Computed values

According to HSE06, PdTl₂Se₂ in Pbam has a theoretical least direct gap of 0.85 eV.

According to r²SCAN+rVV10, NbLaF₇ in Pmmn has a largest atomic moment of 0.41 μB, a magnetisation of 0.00 T and a lead of parallel spins over the best other order of -14 meV per magnetic atom.

At the PBEsol level, CuAuGe₂ in P3̄m1 (using the AuCuSn₂ cell parameters) shows a resistivity times mean free path, ρλ (in the basal plane) of 8.885 10⁻¹⁶ Ω m² and a resistivity times mean free path, ρλ (along c) of 12.22 10⁻¹⁶ Ω m².

According to r²SCAN+rVV10, PdSi₃P₄ in I4̄2m has a theoretical least direct gap of 0.81 eV.

At the r²SCAN, Reuss's bound at 300 K level, K₂Mg₂S₃O₁₂ in P2₁3 shows a Reuss bulk modulus at 300 K by r2SCAN of 56.1 GPa.

At the r2SCAN level, Lu in P63/mmc shows a resistivity at 300 K of 51.3 μΩ cm. In the lab, Lu (P63/mmc) shows a resistivity of 58.2 μΩ cm (hcp, 298 K).

According to DD-r²SCANH with spin-orbit coupling, cubic K₂CsSb has a theoretical band gap of 2.21 eV. In the lab, it shows a band gap of 1.0 eV (cubic, AlCu2Mn type, p-type).

At the r2SCAN level, InLiGe in P6₃mc shows a density of 5.15 g/cm³, an energy above competing phases of 53 meV/atom, a cohesive energy of 2.89 eV/atom and a states at Fermi level of 0.009 per eV per atom.

At the PBE level, DyRh2Si in Cmcm shows a density of 9.26 g/cm³, an energy above competing phases of -11 meV/atom and a states at Fermi level of 0.44 per eV per atom.

According to Boltzmann equation in PET-MAD, on a structure that the potential relaxed and DFT didn't, InK₂CsP₂ in C2/m (temperature: 300) has a mean lattice thermal conductivity at 300 K by the Boltzmann equation in a learned potential of 0.84 W/(m K), a lattice thermal conductivity in its best direction at 300 K by the Boltzmann equation in a learned potential of 1.05 W/(m K), a lattice thermal conductivity in its worst direction at 300 K by the Boltzmann equation in a learned potential of 0.68 W/(m K), a ratio of the best direction's lattice thermal conductivity to the worst's at 300 K by the Boltzmann equation in a learned potential of 1.53, a mean lattice thermal conductivity with one isotope of each element at 300 K by the Boltzmann equation in a learned potential of 0.84 W/(m K) and a mean width of the phonons, as a share of their frequency, at 300 K by the Boltzmann equation in a learned potential of 3.7 %.

According to LDA, rock-salt ZrN (at 10 gigapascals) has an elastic constant C44 of 127.1 GPa, a Poisson's ratio (Hill average) of 0.269, a longitudinal speed of sound in a polycrystal of 8.511 km/s, a transverse speed of sound in a polycrystal of 4.786 km/s and an elastic Debye temperature of 708.5 K. Measurements on ZrN (B1, Fm-3m) at ambient pressure find a Debye temperature of 515 K (calorimetric, computed per mole of metal atoms only, low-temperature specific heat). Measurements on ZrN (Fm-3m) at ambient pressure find a C44 of 138 GPa (295 K, neutron scattering) and a Poisson's ratio of 0.25.

According to HSE06, cubic Tl₂SiF₆ has a volume of 17.9 Å³ per atom.

At the r2SCAN level, cubic ZrBaO₃ (under uniaxial strain of +2.25% in the [001] direction, other dimensions fixed) shows an energy relative to the unstrained cell of 6.569 meV/atom and a uniaxial stress, positive in tension of 6.429 GPa.

According to r²SCAN with spin-orbit coupling, NaLiAgBi in Pbam has an inversion energy by r2SCAN (negative if inverted) of -0.65 eV.

At the r2SCAN level, a sheet of HfSeTe in P3m1 (4 layers) (remark: doubtful) shows a work function of 4.96 eV.

At the r²SCAN+U level, Co₂Na₅F₁₂ in P1̄ shows a density of 3.20 g/cm³ and an energy above competing phases of 1 meV/atom.

At the a Pourbaix diagram (r²SCAN+rVV10, with tabulated energies of ions and oxides) level, In₃Sr in I4/mcm (pH: 7) shows a driving force to decompose in water at pH 7 and 1.23 V of 4.86 eV per atom, a share of its atoms other than O and H that dissolve or leave as gas at pH 7 and 1.23 V of 25 % and a volume of the solids with oxygen that it turns into at pH 7 and 1.23 V, over its own of 1.7.

At the PBEsol level, an isolated sheet of PtPI (isotropic in-plane strain of +2%) (remark: doubtful) shows an ionization potential of 4.33 eV.

According to r²SCAN+U, CuCoO3 in R-3 has a largest atomic moment of 0.92 μB, a magnetisation of 0.00 T and a lead of parallel spins over the best other order of -44 meV per magnetic atom.

According to r2SCAN, NbBaO₂N in Pmc2₁ has a net magnetic moment of 0.00 μB per atom.

According to r2SCAN, CuRaSi₂O₆ in P4/mmm has a density of 5.03 g/cm³ and a cohesive energy of 5.83 eV/atom.

According to PET-OMat-S (machine-learned potential), Mn in Fmmm (at 20 gigapascals) has a volume of 10.1 Å³ per atom. In experiments on Mn (I-43m) at ambient pressure, the volume is 12.20 Å³/atom (diffraction).

At the PBEsol level, ordered Cd₀.₅Hg₀.₅S₀.₅Se₀.₅ in R3m shows a volume of 26.8 Å³ per atom.

At the rSCAN level, cubic Rb₂S shows a mean electron effective mass of 0.35 electron masses.

At the r²SCAN+U level, FeSbO₃ in R3m shows a largest atomic moment of 3.88 μB, a magnetisation of 0.00 T and a lead of parallel spins over the best other order of -189 meV per magnetic atom.

At the HSE06 level, La₂NIBr₂ in Ima2 shows a theoretical band gap of 3.98 eV.

At the PET-OMAD-S (machine-learned potential) level, Mo₃VN₄ in P6̄m2 shows a lowest optical phonon at the zone centre (negative if imaginary) of 111.8 cm⁻¹.

According to r2SCAN, Al₂La₃Ge₂ in Immm has a theoretical band gap of 0.00 eV.

At the PBEsol level, α-quartz SiO₂ (remark: doubtful) shows a mean linear thermal expansion coefficient at 300 K of 12.69 10⁻⁶/K and a thermal expansion coefficient along the c axis at 300 K of 9.479 10⁻⁶/K. In experiments on it, the linear thermal expansion coefficient is 14 10⁻⁶/K (quartz, quartz sand) and the linear thermal expansion coefficient is 6.8 10⁻⁶/K (along c, 293 K).

According to r²SCAN+rVV10, Tl2Te2Br in Amm2 has a width of the clear window above the lowest plasmon of 0.00 eV, a width of the hyperbolic range of photon energy of 2.07 eV, a chroma C* of 42, a lightness L* of 75, a redness a* of 8 and a yellowness b* of 41.

At the PBEsol level, anatase TiO₂ (at 4.5 gigapascals) shows a lowest optical phonon at the zone centre (negative if imaginary) of 149.8 cm⁻¹, a mean lattice thermal conductivity at 300 K of 10.76 W/(m K), a lattice thermal conductivity across the c axis at 300 K of 13.01 W/(m K), a lattice thermal conductivity along the c axis at 300 K of 6.260 W/(m K) and a mean lattice thermal conductivity at 300 K with a single isotope of each element of 10.80 W/(m K). In experiments on TiO2 (I41/amd), the thermal conductivity is 13.9 W/(m K) (film, 345 nm, in the basal plane, 295 K, beam-offset time-domain thermoreflectance) and the thermal conductivity is 4.3 W/(m K) (film, 345 nm, along c, 295 K, time-domain thermoreflectance). In experiments on TiO2 (anatase, I41/amd), the thermal conductivity is 5.7 W/(m K) (300 nm polycrystalline sputtered film, through-thickness, electrical conductivity below 3 S/m, pulsed light heating thermoreflectance).

At the rigid-ion Morse (force field) level, TiSiO₄ in I4̄m2 shows a bulk modulus of 224 GPa.